DFT results

- orthorhombic CaLi$_2$GeO$_4$ in Pmn2$_1$, orthorhombic: DFT-PBE formation energy -2.25 eV per atom
- rhombohedral TaFeMn$_3$CdO$_8$ in R3m, rhombohedral: DFT (r2SCAN) formation energy -2.06 eV per atom
- rhombohedral Cr$_2$LiSbO$_6$ in R3, rhombohedral: r2SCAN+U volume 10.3 Å³ per atom
- orthorhombic AgCa$_2$LiP$_2$ in Pnma, orthorhombic: hybrid DFT (HSE06) calculated least direct gap 1.36 eV
- rhombohedral Nb$_3$Ga$_7$Ca$_6$O$_{24}$ in R-3c, rhombohedral: DFT (r2SCAN) density 4.75 g/cm³, energy above competing phases -30 meV/atom, cohesive energy 5.77 eV/atom
- zinc-blende ZnSe in F-43m: PET-OMat-S+D3(BJ) (machine-learned potential) (remark: without LO-TO splitting) highest zone-center phonon frequency 209 cm⁻¹ [expt.: highest zone-centre phonon = 205 cm⁻¹ (zinc blende, powder, 300 K, Raman scattering)]
- trigonal Al$_4$BaO$_7$ in P-31c, trigonal: hybrid DFT (HSE06) calculated band gap 6.44 eV
- hcp Mg in P6$_3$/mmc, hexagonal: DFT-PBEsol resistivity times mean free path, ρλ (in the basal plane) 9.651 10⁻¹⁶ Ω m², resistivity times mean free path, ρλ (along c) 8.705 10⁻¹⁶ Ω m², Poisson's ratio (Hill average) 0.273, longitudinal speed of sound in a polycrystal 5.985 km/s, transverse speed of sound in a polycrystal 3.346 km/s, elastic Debye temperature 392.6 K [expt.: Poisson's ratio = 0.291, longitudinal speed of sound = 5.77 km/s (ultrasonic), transverse speed of sound = 3.05 km/s (298 K, annealed), Debye temperature = 400 K (compiled low-temperature limit)]
- cubic PtZrGe in F-43m, cubic, -1% uniaxial strain along [110]: PBEsol on HSE06 bands+SOC electron mobility at 300 K (mean over directions) 63.93 cm²/(V s), electron mobility at 300 K (along the stress) 59.99 cm²/(V s), electron mobility at 300 K (across the stress, on average) 65.90 cm²/(V s), hole mobility at 300 K (mean over directions) 247.3 cm²/(V s), hole mobility at 300 K (along the stress) 381.4 cm²/(V s), hole mobility at 300 K (across the stress, on average) 180.3 cm²/(V s)
- cubic AcHO in P-43m, cubic: DFT (r2SCAN) formation energy -2.35 eV per atom
- orthorhombic CoTaP in Pnma, orthorhombic: time-dependent LDA main peak of electron energy loss by TDDFT 23.9 eV
- La2Ru2I in P-6m2: r2SCAN+rVV10 formation energy -0.68 eV per atom
- rhombohedral ordered LiTa$_{0.5}$Nb$_{0.5}$O$_3$ in R3, rhombohedral: DFT (r2SCAN) calculated band gap 3.89 eV
- LaIr2GeSi in I4mm: DFT (r2SCAN) volume 18.2 Å³ per atom
- tetragonal SnTh$_2$O$_2$ in I4/mmm, tetragonal: DFT-PBE density 9.76 g/cm³, energy above competing phases 32 meV/atom, cohesive energy 6.92 eV/atom, states at Fermi level 0.18 per eV per atom
- cubic Sr$_3$CTe in Pm-3m, cubic: hybrid DFT (HSE06) calculated band gap 0.00 eV
- hexagonal NbTi$_2$GeC$_2$ in P6$_3$/mmc, hexagonal: DFT-PBEsol formation energy -0.86 eV per atom
- zinc-blende InP in F-43m, cubic, +1% biaxial strain in the (110) plane: GW (G₀W₀@PBE) calculated smallest direct gap 1.121 eV [expt.: unstrained InP (F-43m): band gap = 1.42 eV (Varshni fit to 0 K)]
- SnSSe, freestanding sheet, two layers, turned 180°, S over S: HSE03 calculated smallest direct gap 1.609 eV
- Tl2As2SnS6 in P-3, +2.4% biaxial strain in the (0001) plane: DFT (r2SCAN) volume 26.8 Å³ per atom [expt.: unstrained Tl2As2SnS6 (P-3): volume = 25.17 Å³/atom (diffraction)]
- Ta3NbO10 in Pm, +1.6% biaxial strain in the (001) plane: DFT (LDA) volume 13.8 Å³ per atom
- hexagonal PtLaSb in P6$_3$mc, hexagonal, compare: elements: DFT (LDA) volume in LDA 23.92 Å³ per atom, formation energy in LDA -1.180 eV per atom
- α-Zr$_2$N$_2$S, -1% biaxial strain in the (0001) plane: DFT-PBEsol elastic constant C13 107.4 GPa, elastic constant C33 269.6 GPa, elastic constant C44 101.9 GPa, energy relative to the unstrained cell 3.287 meV/atom, mean in-plane stress, positive in tension -3.706 GPa, Poisson's ratio (Hill average) 0.294
- orthorhombic ordered Mg$_{0.25}$Cd$_{0.25}$Zn$_{0.5}$O in Amm2, orthorhombic, +1.6% uniaxial strain along [010], other dimensions held: DFT-PBEsol lowest optical phonon at the zone centre (negative if imaginary) 50.62 cm⁻¹